## Al2MgGe2 (P-3m1, #164)
r²SCAN results
formation energy from the elements: -0.1 eV/atom

## WU2C3 (P-3m1, #164)
r²SCAN results
formation energy from the elements: -0.2 eV/atom

## silica (SiO2) (I-42d, #122)
r2SCAN+rVV10 results
formation energy from the elements: -3.0 eV/atom
observed: SiO2 (α-quartz): formation enthalpy -910.7 kJ/mol (298 K, assessed for consistency with phase equilibria)

## Co4KO8 (P21/c, #14)
r²SCAN results
formation energy from the elements: -1.2 eV/atom

## ZnNaRbTe2 (C2/m, #12)
r2SCAN+rVV10 results
formation energy from the elements: -0.9 eV/atom

## formic acid (CH2O2)
r2SCAN+rVV10 results
formation energy from the elements: -0.9 eV/atom

## La2MoO6 (P-3)
r²SCAN results
formation energy from the elements: -3.1 eV/atom

## Co2Ti3H2 (I4/mmm, #139)
r²SCAN results
formation energy from the elements: -0.4 eV/atom

## HfAs (Fm-3m, #225)
GGA-PBE results
formation energy from the elements: -0.9 eV/atom

## YGe2 (P6/mmm)
GGA-PBE results
formation energy from the elements: -0.5 eV/atom

## copper(I) iodide (CuI) (P63/mmc, #194)
vdW-DF3-opt2 results
formation energy from the elements: -0.1 eV/atom
observed: CuI (marshite, F-43m): formation enthalpy -67.8 kJ/mol, or -0.351 eV/atom (298 K)

## ScInGa2O6 (Cm)
GGA-PBE results
formation energy from the elements: -2.1 eV/atom

## WBr2Cl4 (P-1, #2)
HSEsol results
formation energy from the elements: -0.8 eV/atom

## VAuF7 (P1, #1)
r2SCAN+U results
formation energy from the elements: -2.2 eV/atom

## Mn2Ta (P63/mmc, #194)
PET-OMat-S (machine-learned potential) results
formation energy from the elements: -0.3 eV/atom
observed: formation enthalpy -43.51 kJ/mol (C14 Laves, MgZn2-type, high-temperature direct synthesis calorimetry)

## VCrKF6 (F-43m, #216)
GGA-PBE results
formation energy from the elements: -2.7 eV/atom

## FeAgOBr2 (Pmmn, #59)
r2SCAN+U+rVV10 results
formation energy from the elements: -0.9 eV/atom

## lanthanum niobate (LaNbO4) (I41/amd, #141)
r²SCAN results
formation energy from the elements: -3.3 eV/atom

## Pt2LaSi (I41/amd, #141)
r²SCAN results
formation energy from the elements: -1.2 eV/atom

## Na2HfF6 (P-31m)
GGA-PBEsol results
formation energy from the elements: -3.4 eV/atom

## TlSe-type indium monotelluride
r2SCAN+rVV10 results
formation energy from the elements: -0.4 eV/atom
observed: formation enthalpy -17.2 kcal/mol (298 K)

## KLi(NO3)2 (R-3)
r²SCAN results
formation energy from the elements: -1.0 eV/atom

## CuYGe (P63/mmc, #194)
r²SCAN results
formation energy from the elements: -0.8 eV/atom

## Nb3TiNa5O12 (P3, #143)
r²SCAN results
formation energy from the elements: -2.7 eV/atom